Simulation summary

TlInCl2 [Pmmn, #59] by r2SCAN+rVV10 => conduction-band effective mass 0.37 m_0
BaMn5Sb4 [I-4m2, #119] by r2SCAN+rVV10 => noncollinear stabilization energy relative to the most stable collinear configuration 4.3 meV per magnetic atom, energy lowering due to spin noncollinearity with the structure frozen 3.8 meV per magnetic atom, energy lowering from the most stable planar or collinear to a non-coplanar spin structure 0.0 meV per magnetic atom, stabilisation energy of the lowest-energy order found (collinear or non-collinear) with respect to the candidate's own magnetic order 4.3 meV per magnetic atom, ∠(Si, Sj) for the closest spins that are neither parallel nor antiparallel 168 degrees, resultant moment per magnetic site with spin orientations relaxed 0.49 μB
LuScInN3 [I4mm, #107] by PBEsol => wavenumber of the lowest-lying optical phonon at the Brillouin zone centre (negative if imaginary) 102.4 cm-1, Tr(κL)/3 at room temperature 11.25 W/m-K, phonon thermal conductivity perpendicular to the c-axis at room temperature 13.44 W/m-K, lattice thermal conductivity κL along c at room temperature 6.878 W/m-K, directionally averaged lattice thermal conductivity at room temperature without isotope scattering 11.26 W/m-K
uranium boron carbide (UBC) [Cmcm, #63] by r2SCAN => ρ 11.88 g/cm^3, decomposition energy (negative if stable) -43 meV per atom, cohesion energy 6.95 eV/atom, density of states at the Fermi energy 0.73 per eV per atom
KNa5Nb2O8 [P-4, #81] by r2SCAN => net magnetic moment μ 0.00 μ_B/atom
TiSiC2 [P-4m2, #115], ε_biax = +1% in the (110) plane by BLYP => mean atomic volume 12.3 Å³/atom
orthorhombic caesium lead chloride [Pnma, #62] by r2SCAN => enthalpy of formation -1.78 eV/atom
Rb2GeCl2F4 [I4/mmm, #139] by HSE06 => theoretical band gap 6.27 eV
ordered In0.5Ga0.5N [P3m1, #156] by HSE06@PBE => theoretical band gap 1.37 eV; vs expt.: In0.5Ga0.5N (alloy, wurtzite, P63mc): band gap = 1.75 eV (film, 295 K, optical absorption)
antifluorite Be2B [Fm-3m] by r2SCAN => mean atomic volume 8.0 Å³/atom; vs expt.: volume = 8.49 Å³/atom (diffraction)
CsCl-type ScAg, at 7.5 GPa by revPBE => density of states within about 0.2 eV of the Fermi energy 0.815 states/eV per atom, average Fermi velocity 4.514 10⁵ m/s
zinc silicon nitride (ZnSiN2) [R3m, #160] by PBE (remark: doubtful) => ε(0) 11.4
MoSiC2 [P6_3mc, #186], nitrogen on the carbon site (next to 1 Mo and 3 Si), N doping level: 6.25% by r2SCAN => density of states within about 0.4 eV of the Fermi energy 0.464 states/eV per atom
CdGeO3 ilmenite [R-3] by r2SCAN with independent particles and HSE06's gap => high-frequency dielectric constant ε∞ in the independent-particle approximation 3.87, Abbe number (νd) 30.9, difference in optical absorption threshold between polarizations 0.19 eV, linear absorption coefficient at a wavelength of 589 nm 0.00 per μm
SmSI [R-3m, #166] by Boltzmann equation in r2SCAN+rVV10 => mean κ_lat at room temperature obtained by solving the phonon Boltzmann equation with r2SCAN force constants 2.20 W/m-K, smallest principal value of the lattice thermal conductivity tensor at room temperature from the Boltzmann transport equation with r²SCAN 0.73 W/m-K, proportion of κL due to wave-like phonon tunnelling at room temperature (Boltzmann equation, r2SCAN) 3 %, mean relative phonon linewidth at room temperature (dispersion-corrected r2SCAN) 1.7 %, r2SCAN+rVV10 anisotropy ratio (max/min) of the lattice thermal conductivity at room temperature 4.0
Th2RuC2 [I4/mmm, #139] by r2SCAN => ρ 10.70 g/cm^3, cohesion energy 7.03 eV/atom
BaMg2Sb2 [Pnma, #62] by r2SCAN+rVV10 => enthalpy of formation -0.92 eV/atom
TiMoN2 [P6_3/mmc, #194] by r2SCAN => ρ 7.33 g/cm^3, decomposition energy (negative if stable) 202 meV per atom, cohesion energy 6.01 eV/atom, density of states at the Fermi energy 0.69 per eV per atom
CaMg3S4 [Pm-3m, #221] by PET-OMAD-S (machine-learned potential) => Voigt–Reuss–Hill shear modulus 48.87 GPa, modulus of elasticity (Hill average) 120.5 GPa, highest phonon frequency at q = 0 for the cell used in the calculation 357.3 cm-1, mixing energy relative to CaS and MgS in the Fm-3m structure 55.14 meV per atom, Voigt-Reuss-Hill Poisson ratio ν_VRH 0.233, isotropic aggregate VP 7.252 km s⁻¹
TiMnAs [P4/nmm] by r2SCAN => ρ 6.81 g/cm^3, decomposition energy (negative if stable) 30 meV per atom, cohesion energy 4.32 eV/atom, density of states at the Fermi energy 0.41 per eV per atom
Hf2ZrS6 [R-3, #148], ultrathin sheet, number of layers: 2 by CHGNet 0.3.0+D3(BJ) (machine-learned potential) => cleavage energy 0.37 J/m2
RbZn4N3 [R-3m, #166] by r2SCAN => enthalpy of formation -0.02 eV/atom
Ag3V5O14 [P31m, #157] by r2SCAN => net magnetic moment μ 0.00 μ_B/atom
NiPdZn2 [P4/mmm, #123] by r2SCAN => ħω_p (r²SCAN) 6.65 eV, ρ(300 K) for 8 nm × 8 nm wire from r2SCAN 13.2 μΩ cm, phonon contribution to the resistivity at 77 K (Ziman formula, r2SCAN meta-GGA) 0.80 μΩ cm, Drude relaxation time at room temperature (r2SCAN) 24.0 fs, resistivity anisotropy ρ_max/ρ_min 1.47, smallest principal value of the phonon-limited resistivity tensor at room temperature 3.62 μΩ cm